Calculated properties

* HgSeTe₂Zn₂ (space group No. 44), ε_[010] = +0.5%, uniaxial: DFT (r2SCAN) (remark: without LO-TO splitting) highest optical phonon frequency at Γ 193 cm-1
* BGa₃P₄ (space group No. 115), under biaxial strain of +1.5% in the (001) plane: DFT (PBEsol) (remark: without LO-TO splitting) highest optical phonon frequency at Γ 624 cm-1
* Li2BaSiO4 (space group P63cm): DFT (r2SCAN) (remark: without LO-TO splitting) highest optical phonon frequency at Γ 986 cm-1
* GaSbO4 (space group P21/c): DFT (r2SCAN) (remark: without LO-TO splitting) highest optical phonon frequency at Γ 804 cm-1
* Al2S2IBr (space group Cm): PET-OMat-S+D3(BJ) (machine-learned potential) (remark: without LO-TO splitting) highest optical phonon frequency at Γ 481 cm-1
* Al₃LuPt₂ (space group No. 191): PET-OMAD-S (machine-learned potential) (remark: without LO-TO splitting) highest optical phonon frequency at Γ 489 cm-1
* Sn2Si2CGe3 (space group Pmm2): DFT-LDA (remark: without LO-TO splitting) highest optical phonon frequency at Γ 500 cm-1
* GeMn₅ (space group No. 65): DFT (PBEsol) (remark: doubtful; without LO-TO splitting) highest optical phonon frequency at Γ 311 cm-1
* IrNaTe₂ (space group No. 194): DFT (r2SCAN) (remark: without LO-TO splitting) highest optical phonon frequency at Γ 180 cm-1
* BeHgSe₂ (space group No. 122): DFT (r2SCAN) (remark: without LO-TO splitting) highest optical phonon frequency at Γ 483 cm-1
* Cu₂O₂STeY₂ (space group No. 99): DFT (r2SCAN) (remark: without LO-TO splitting) highest optical phonon frequency at Γ 520 cm-1
* NbO2F (space group Cc): DFT (r2SCAN) (remark: without LO-TO splitting) highest optical phonon frequency at Γ 1001 cm-1
* wurtzite cadmium telluride: DFT-LDA (remark: without LO-TO splitting) highest optical phonon frequency at Γ 152 cm-1 [experimental value: CdTe (F-43m): highest zone-centre phonon 141 cm⁻¹ (Raman scattering)]
* NiO₆SSr (space group No. 149): DFT-LDA (remark: without LO-TO splitting) highest optical phonon frequency at Γ 779 cm-1
* La₂Pd₂Sn (space group No. 71): PET-OMat-S (machine-learned potential) (remark: without LO-TO splitting) highest optical phonon frequency at Γ 144 cm-1
* Li2AlBSe4 (space group I-4): DFT (PBEsol) (remark: without LO-TO splitting) highest optical phonon frequency at Γ 568 cm-1
* BaF₅Zn (space group No. 15): DFT (r2SCAN) (remark: without LO-TO splitting) highest optical phonon frequency at Γ 560 cm-1
* MoNbS2Se2 (space group P-6m2): rVV10 (remark: without LO-TO splitting) highest optical phonon frequency at Γ 375 cm-1
* barium nonahydridorhenate (BaReH₉) (space group No. 63): DFT (r2SCAN) (remark: without LO-TO splitting) highest optical phonon frequency at Γ 2136 cm-1 [experimental value: BaReH9 (P63/mmc): highest zone-centre phonon 1991 cm⁻¹ (powder, Raman spectroscopy)]
* TaPt2 (space group Immm), at 6 GPa: EAM (force field) (remark: doubtful: it relaxed to a cell whose proportions differ from the given one's by over 8%; without LO-TO splitting) highest optical phonon frequency at Γ 151 cm-1
* 3R-silver indium oxide: DFT (r2SCAN) (remark: without LO-TO splitting) highest optical phonon frequency at Γ 610 cm-1 [experimental value: highest zone-centre phonon 614 cm⁻¹ (3-layer polytype, powder, Raman)]
* γ''-NbNi₃, ε_[001] = +1%, uniaxial: DFT (PBEsol) (remark: without LO-TO splitting) highest optical phonon frequency at Γ 247 cm-1
* CaFe₂Si₂ (space group No. 139), ε_[100] = -1%, uniaxial: DFT (PBEsol) (remark: without LO-TO splitting) highest optical phonon frequency at Γ 417 cm-1
* Ge₂Si₄W₃ (space group No. 21): SevenNet-l3i5 (machine-learned potential) (remark: without LO-TO splitting) highest optical phonon frequency at Γ 380 cm-1